formula & space group & case & theory & calculated electronic band gap [eV] & experiment \\
\hline
Ca$_2$Rh$_5$Ga$_2$Sb & P4/mbm & - & DFT (r2SCAN) & 0.00 & - \\
CuNbS$_2$ & P6$_3$/mmc & - & DFT (r2SCAN) & 0.20 & - \\
Hf$_2$Zr$_2$SSe$_7$ & P3m1 & ε$_{biax}$ = -1.5% in the (0001) plane & r2SCAN+rVV10 & 0.39 & - \\
Rh3Ir2Pt3 & Immm & - & DFT (r2SCAN) & 0.00 & - \\
AgCu & P4/mmm & +2% uniaxial strain along [100], other dimensions held & hybrid DFT (HSE06) & 0.00 & - \\
MgBeTe2 & I-42d & - & DFT (r2SCAN) & 2.58 & - \\
NaMnBO$_3$ & C2/c & - & r2SCAN+U & 3.35 & - \\
V3PdAg & I4mm & - & DFT (r2SCAN) & 0.00 & - \\
CsTl2AcBr6 & R3 & - & hybrid DFT (HSE06) & 4.60 & - \\
TeBr$_3$ & Cm & - & LC-ωPBE & 7.31 & - \\
orthorhombic perovskite SrHfO$_3$ & Pnma & - & B3LYP & 6.13 & SrHfO3 (Pnma): band gap = 6.1 eV (film, spectroscopic ellipsometry) \\
Sr$_2$Ru$_2$Ge$_2$C & C2/m & - & hybrid DFT (HSE06) & 0.00 & - \\
V$_3$Sb(PO$_4$)$_4$ & Pm & - & r2SCAN+U & 1.24 & - \\
Ca$_2$TeSe & R3m & - & DD-RSH-CAM with spin-orbit coupling & 4.06 & - \\
Y$_4$ScP$_5$ & I4/m & - & hybrid DFT (HSE06) & 0.00 & - \\
La$_2$HgO$_2$S$_2$ & P4$_2$/nmc & - & hybrid DFT (HSE06) & 2.64 & - \\
InVO4 & Cmcm & - & an optimally tuned hybrid with spin-orbit coupling & 5.33 & - \\
TaTiMn$_4$B$_2$ & Amm2 & +1.6% strain applied along the [100] axis & PBEsol+DMFT & 0.00 & - \\
KPbPS$_4$ & Pnma & - & hybrid DFT (HSE06) & 3.23 & - \\
K$_3$BP$_2$ & C2/c & - & WC & 1.68 & - \\
K$_2$LiUBr$_6$ & Fm-3m & - & hybrid DFT (HSE06) & 2.60 & - \\
NaAs$_3$O$_4$Br$_2$ & Amm2 & in the unit cell of NaSb$_3$O$_4$Br$_2$ & DD-RSH-CAM+SOC & 1.87 & - \\
Na$_2$TlGaSe$_6$ & Cm & - & hybrid DFT (HSE06) & 0.60 & - \\
PtPdV6Si4 & Pm & - & hybrid DFT (HSE06) & 0.00 & - \\